Computed values

r²SCANh run on YAG (Al5O12Y3) (Ia-3d, No. 230) finished: calculated min. direct gap = 6.01 eV [experiment: band gap 8.0 eV]
r²SCAN+U run on CrF3 (Imma, No. 74) finished: formation enthalpy = -3.03 eV atom⁻¹ [experiment: CrF3 (R-3c): formation enthalpy -277 kcal/mol, or -3 eV/atom (298 K)]
DFT-r2SCAN run on Au5Mg2Pd5 (C2/m, No. 12) finished: bulk modulus B0 = 148 GPa
DFT-r2SCAN run on Hf2ON2 (P1) finished: energy above the hull (EAH) = 71 meV atom⁻¹, cohesion energy = 7.43 eV atom⁻¹, volumetric mass density = 10.63 g/cm3, formation energy per atom including spin-orbit coupling = -2.395 eV atom⁻¹
r²SCAN+rVV10 run on Bi2S6Sr5Te2 (P-3m1, No. 164) finished: Sr RMS displacement per axis at 0 K = 0.042 Å, Bi RMS displacement per axis at 0 K = 0.038 Å, Te RMS displacement per axis at 0 K = 0.040 Å, S RMS displacement per axis at 0 K = 0.054 Å
r²SCAN+rVV10 run on C9H12Cl2N4 (P-1, No. 2) finished: H–N nearest-neighbor distance = 1.02 Å, C–H nearest-neighbor distance = 1.08 Å, C–N nearest-neighbor distance = 1.32 Å, shortest C–C bond length = 1.39 Å, C–Cl nearest-neighbor distance = 1.74 Å, H–Cl nearest-neighbor distance = 2.15 Å
SevenNet-l3i5 (machine-learned potential) run on B19 TiPd (Pmma), +2.25% shear strain between [001] and [100] finished: min. optical phonon freq. at Γ (imag. as negative) = 67.84 cm^-1
r²SCAN with HSE06 band edges run on CuNbO3 (C2/m), N on O's site, site 4i at 0.13 0 0.44, in the growth that favours it most (remark: further charges may be stable) finished: defect formation enthalpy with the Fermi energy at midgap = 3.06 eV